Computed values

intermetallic V6RhNi in Pm-3, #200 was studied in PBEsol, where its bulk modulus equals 227 GPa.
TlHfTe2 in P-3m1 was studied in r2SCAN+rVV10, where its energy of formation equals -0.73 eV/atom.
the AgSbO3/K0.5Na0.5NbO3 heterojunction on a (001) SrTiO3 substrate was studied in a dielectric-dependent hybrid+SOC, where its hole barrier from the first layer into the second equals 0.700 eV, its calculated first layer's gap equals 0.999 eV and its calculated second layer's gap equals 3.110 eV.
Within r2SCAN, V2Cr2C3 (vanadium chromium carbide) in C2/m, #12 (remark: without LO-TO splitting) is found to have a top optical phonon of 731 cm-1.
Within r2SCAN, Cd3GeO4 in P1 (on the lattice of Hg3GeO4) is found to have a median energy of the optical transitions of 4.941 eV.
Zr6Os7Al16 in Fm-3m was studied in r2SCAN, where its field gradient Vzz (Zr) equals 10.0 ×10²¹ V/m², its field gradient's asymmetry (Zr) equals 0.00, its quadrupole coupling size (Zr) equals 42.6 MHz and its highest NQR line (Zr) equals 12.8 MHz.
intermetallic PdGa in Pm-3m, #221 was studied in r2SCAN, where its lattice constant a equals 3.078 Å, its density equals 10.03 g/cm³ and its mean distance to the nearest neighbour equals 2.665 Å.
intermetallic Hf2Rh3 in C2/m, #12 was studied in r2SCAN, where its resistivity times mean free path along worst axis equals 28.2 ×10⁻¹⁶ Ω m².
Within PBEsol, intermetallic TaTcIrAl in P42/mmc, #131 is found to have a density of states within about 0.4 eV of the Fermi level of 0.173 states/eV per atom and an energy relative to the F-43m order of 47.61 meV/atom.
Within r2SCAN, Pu2Sc2CBi2 in I4/mmm, #139 is found to have a nearest neighbours (Sc–C) of 2.31 Å, a nearest neighbours (Pu–C) of 2.49 Å and a nearest neighbours (Sc–Bi) of 3.18 Å.
Ta2Fe3Ni4 in C2/m was studied in PBEsol+DMFT, where its largest lasting moment of a d shell in the paramagnet equals 1.244 μB, its largest instantaneous moment of a d shell equals 2.100 μB and its mass enhancement of the quasiparticles equals 2.186.
BaGdF5 (barium gadolinium fluoride) in C2/c, #15 was studied in r2SCAN, where its mean on site force constant (Ba) equals 108 N/m, its mean on site force constant (Gd) equals 262 N/m and its mean on site force constant (F) equals 84 N/m.
As2Sb2S3 in R-3m was studied in HSE06+D3(BJ), where its energy of formation equals -0.02 eV/atom.
SmRu2P2 (samarium ruthenium phosphide) in I4/mmm, #139 was studied in HISS, where its largest spin moment on one atom equals 5.804 μB.
When ZnO (P63mc) is measured, the volume is 11.90 Å³/atom (298 K, diffraction). Within r2SCAN, rock-salt ZnO in Fm-3m is found to have a volume of 9.7 Å³/atom.
Within HSE06, Zr3Pt2NiGe3 in P3m1 (-1% biaxial strain in the (11-20) plane) is found to have a volume of 18.3 Å³/atom.
In experiments on unstrained TeO2 (paratellurite, P41212), the refractive index is 2.41 (single crystal). TeO2 in Fdd2 (+2% biaxial strain in the (001) plane) was studied in HSE06+BSE, where its binding energy of the lowest direct exciton equals 0.483 eV, its energy of the lowest bright exciton equals 4.428 eV and its refractive index at 589 nm with excitons equals 2.352.
Within vdW-DF3-opt2, Pb2MnO4 (lead manganese oxide) in P-421c, #114 is found to have a calculated least direct gap of 1.41 eV.
Holes in Ba3SrSn2O6 (barium strontium tin oxide) in P-3m1, #164 was studied in HSE06+SOC, where its Seebeck coefficient at 900 K (doping 1e+18 per cm³) equals 642 μV/K, its Seebeck coefficient at 900 K (doping 1e+19 per cm³) equals 444 μV/K, its Seebeck coefficient at 900 K (doping 1e+20 per cm³) equals 253 μV/K and its Seebeck coefficient at 900 K (doping 1e+21 per cm³) equals 102 μV/K.
a NbAs(001)/PtSi(011) junction was studied in r2SCAN+rVV10, where its shortest distance across equals 2.59 Å.
Within HSE06, Co2Si(P2O7)2 in C2/c, #15 is found to have a sizes of the largest moments within atomic spheres (Co) of 2.62 μB.
Within r2SCAN+U, CrP4O12 in P21, #4 is found to have a field gradient Vzz (Cr) of 6.54 ×10²¹ V/m², a field gradient's asymmetry (Cr) of 0.95, a quadrupole coupling size (Cr) of 23.7 MHz and a highest NQR line (Cr) of 13.5 MHz.
intermetallic PdBi in P63/mmc, #194 was studied in r2SCAN, where its states at the Fermi level per eV per atom of its element (Pd 4d) equals 0.25, its states at the Fermi level per eV per atom of its element (Bi 6s) equals 0.056 and its states at the Fermi level per eV per atom of its element (Bi 6p) equals 0.48.
Within PBEsol, intermetallic Mo3Ni in Cmmm, #65 is found to have a bulk modulus of 267 GPa.